tetragonal V$_{2}$Si in I4/mcm, no. 140; DFT-r2SCAN; average volume per atom 13 Å³ per atom
orthorhombic thorium sesquisulfide in Pnma, no. 62; DFT-PBE; average volume per atom 23 Å³ per atom; vs experimental value: volume 23.61 Å³/atom (diffraction)
orthorhombic PbSi$_{4}$C$_{2}$Ge$_{3}$ in Imm2, no. 44; rMS-RPBEl; average volume per atom 18 Å³ per atom
hexagonal Hf$_{2}$Te in P6$_{3}$/mmc, no. 194; optB86b-vdW; average volume per atom 23 Å³ per atom
Li2MoS4 in Fd-3m; DFT-HSE06; average volume per atom 20 Å³ per atom
Ba2CeFe2O6 in #166; r2SCAN+U; average volume per atom 17 Å³ per atom
orthorhombic La$_{2}$SeS$_{2}$ in Cmc2$_{1}$, no. 36; r2SCAN+rVV10; average volume per atom 26 Å³ per atom
tetragonal Ti$_{2}$PdCoZn$_{2}$In$_{2}$ in P$\bar{4}$m2, no. 115; PET-OMat-S (machine-learned potential); average volume per atom 16 Å³ per atom